* Po1 Rb1 (space group Pbam): r²SCAN+rVV10 electron effective mass for density of states calculations 1.5 mₑ, conduction-band effective DOS at 300 K 4.5e+19 per cm³, energy separation to the next conduction band 0.00 eV, effective mass of holes 0.54 mₑ, hole density-of-states effective mass 0.63 mₑ, valence band effective density of states N<sub>v</sub> at 300 K 1.3e+19 per cm³
* Ca1 Ga4 Pd1 (space group Pmma): r²SCAN calcium 3d density of states at the Fermi energy per eV per calcium atom 0.23, palladium 4d density of states at the Fermi energy per eV per palladium atom 0.25, gallium 4s density of states at the Fermi energy per eV per gallium atom 0.14, gallium 4p density of states at the Fermi energy per eV per gallium atom 0.22
* In6 Ni1 Rh5 (space group P2/m): r²SCAN real permittivity ε′ at 633 nm -1.1, ε<sub>2</sub> at 633 nm 14
* Cs3Cd2GeCl9 (space group P-3m1): r²SCAN+rVV10 electron eff. mass (ab plane) 0.33 mₑ, m<sub>e</sub>* along c 0.29 mₑ
* Ba4 Mn3 O12 Zr1 (space group R-3m): r²SCAN+U mean on-site interatomic force constant (IFC) for Ba 99 N/m, mean on-site interatomic force constant (IFC) for Mn 455 N/m, mean on-site interatomic force constant (IFC) for Zr 341 N/m, mean on-site interatomic force constant (IFC) for O 184 N/m
* Cs2 Np1 S6 Y2 (space group C2/m): r²SCAN+rVV10 theoretical E<sub>gap</sub> 1.5 eV
* Ni4 Sc3 (space group R-3): r²SCAN ω<sub>p</sub> 2.79 eV, r.m.s. Fermi speed 3.11 ×10⁵ m/s, resistivity–mean free path product (ρλ) 20.7 ×10⁻¹⁶ Ω m², smallest principal plasma frequency 2.63 eV, ω<sub>p</sub>,max 2.87 eV, product of resistivity and electron mean free path along the most favourable axis 20.0 ×10⁻¹⁶ Ω m²
* C<sub>10</sub>H<sub>10</sub>N<sub>2</sub> (space group P2<sub>1</sub>): HSE06 theoretical lowest direct bandgap 3.82 eV, theoretical SOC-corrected band gap 3.80 eV
* C<sub>2</sub>H<sub>6</sub>P<sub>2</sub>S<sub>6</sub> (space group P2<sub>1</sub>/c): r²SCAN+rVV10 occupied S 3p band center relative to the valence band maximum -2.55 eV
* Ba2 O6 Sb1 Tl1 (space group P4/mmm), P4/mmm configuration, 33% heteroatomic pairs: SCAN (remark: doubtful: it includes the strain energy of another functional's geometry) total-energy difference E − E(ordered Fm-3m) 66.34 meV/atom
* Ge2 Li1 O6 Sc1 (space group P2<sub>1</sub>/c): r²SCAN electron band mass 0.55 mₑ
* Al1 Na1 P2 Se6 (space group C2), sheet, thickness 1 layer: r²SCAN+D3(BJ) cleaving energy 0.3 J/m^2
* ScRuRh2B (space group P4/mmm): r²SCAN abs(C<sub>Q</sub>) for Ru 108 MHz, highest nuclear quadrupole resonance frequency of ruthenium 32.3 MHz, V<sub>zz</sub>(Rh) 5.30 ×10²¹ V/m², η of the EFG at Rh 0.62, V<sub>zz</sub>(B) -0.18 ×10²¹ V/m², η of the EFG at B 0.00
* Cd1 La1 O1 Sb1 (space group P4/nmm): r²SCAN shifted to the HSE06 gap static index of refraction (electronic only) 3.21, high-frequency dielectric constant 10.3, refractive index at 589 nm 3.91, double refraction at long wavelengths 0.014, Δn at 589 nm 0.201, photon energy hν at the 1 per micron onset of direct absorption 2.18 eV
* Ni1 W4 Zr9 (space group P6<sub>3</sub>/mmc): r²SCAN interband part of Im ε(ω) at a photon energy of 3 eV 18, interband part of Im ε(ω) at a photon energy of 5 eV 9.8
* C<sub>15</sub>H<sub>6</sub>F<sub>3</sub>NO<sub>6</sub>S (space group P-1): r²SCAN+rVV10 mean Bader effective charge Q<sub>B</sub> of C 0.42 e, mean Bader effective charge Q<sub>B</sub> of H 0.21 e, mean Bader effective charge Q<sub>B</sub> of O -1.25 e, mean Bader effective charge Q<sub>B</sub> of N -1.28 e, mean Bader effective charge Q<sub>B</sub> of S 3.32 e, mean Bader effective charge Q<sub>B</sub> of F -0.66 e
* Cl1 Cs1 H1 O1 Rb1 (space group P1), ε<sub>biax</sub> = -0.75% in the (001) plane: PBEsol lowest zone-center optical phonon frequency (negative if imaginary) 31.63 cm^-1
* Bi3SbO7 (space group C2221), 121Sb Mössbauer spectrum: r²SCAN Sb IS vs. InSb 8.02 mm/s, Sb quadrupole interaction eQV_zz -2.79 mm/s, V<sub>zz</sub>(Sb) 6.36 ×10²¹ V/m², η of the EFG at Sb 0.02
* Ca1 Mn3 O15 Si5 Zn1 (space group P-1): r²SCAN+U ΔE to next VB (same spin) 0.24 eV
* La1 N4 Nd1 Pr2 (space group P2/m): r²SCAN (remark: 4f levels left out) theoretical E<sub>gap</sub> 0.1 eV
* NiO(100) on SrBiO<sub>3</sub>(010): r²SCAN+rVV10 interface separation energy 1.23 J/m^2, shortest nearest-neighbor distance across the interface 1.95 Å, potential step due to the interface dipole -0.147 eV
* Fe4 Pd3 Pt2 (space group C2/m): EAM (force field) arithmetic mean of the Voigt and Reuss shear moduli 58.04 GPa, aggregate Young's modulus Y (VRH) 158.6 GPa, Poisson's ratio (Voigt–Reuss–Hill average) 0.366, polycrystalline longitudinal elastic wave velocity v<sub>l</sub> 4.589 km/s, aggregate shear-wave velocity V<sub>S</sub> 2.108 km/s, Θ<sub>D</sub> (elastic) 299.4 K
* Ba1 Ca2 O2 Se2 Sr1 (space group P3m1), in the unit cell of BaSrCa<sub>2</sub>O<sub>2</sub>S<sub>2</sub>: r²SCAN lowest zone-center optical phonon frequency (negative if imaginary) 49.63 cm^-1
* Ba1 Fe3 Mn3 O11 (space group Cmcm): r²SCAN+U electron effective mass for density of states calculations 2.4 mₑ, conduction-band effective DOS at 300 K 9.1e+19 per cm³, energy separation to the next conduction band of the same spin 0.00 eV, energy of the opposite-spin conduction band minimum above the CBM 0.51 eV, effective mass of holes 3.3 mₑ, hole density-of-states effective mass 3.6 mₑ
* aluminum antimonide, ε<sub>biax</sub> = +1.6% in the (110) plane: r²SCAN V/N 30 Å^3/atom; vs experiment: unstrained AlSb (F-43m): volume 28.86 Å³/atom (diffraction)
* Ca1 O11 P4 (space group P2<sub>1</sub>/c), (010) slab, O termination above O, O, O, P and P: r²SCAN specific surface energy 0.5 J/m^2
* Al3AsSe3 (space group Cm): r²SCAN index of refraction (polarization at polar angle 25° from z, azimuth 0° from x) 2.448, index of refraction (polarization at polar angle 65° from z, azimuth 180° from x) 2.466, n (E ∥ b) 2.475
* rocksalt cadmium oxide, missing O atom, defect formation energy minimized over growth conditions: r²SCAN with HSE06 band edges (remark: further charges may be stable; Its formation energy is below zero at every Fermi level, so either the crystal takes up this defect in bulk, or a competing phase that would limit it isn't listed) ΔE<sub>f</sub>(q = +2) with the Fermi energy at the VBM -2.44 eV, ΔE<sub>f</sub>(q = +1) with the Fermi energy at the VBM -1.57 eV, ΔE<sub>f</sub>(q = 0) with the Fermi energy at the VBM -0.67 eV
* Br6 K2 Rb1 Ti1 (space group P1): r²SCAN+U+rVV10 total magnetic moment per atom 0.1 μ_B/atom
* Al3 B1 C1 (space group P6<sub>3</sub>/mmc): r²SCAN G-modulus 141 GPa, modulus of elasticity in tension 324 GPa, Poisson ratio (ν) 0.15, mass density 2.85 g/cc, incompressibility K 153 GPa, elastic anisotropy index Aᵁ 0.01
* LiGaSi<sub>2</sub>O<sub>6</sub> clinopyroxene (space group C2/c): LDA (remark: doubtful: it includes the strain energy of another functional's geometry) ΔE<sub>f</sub> -2.9 eV atom⁻¹
* AgAuS (space group P1), P1 order with 62% unlike pairs: rev-vdW-DF2 electron band mass 0.37 mₑ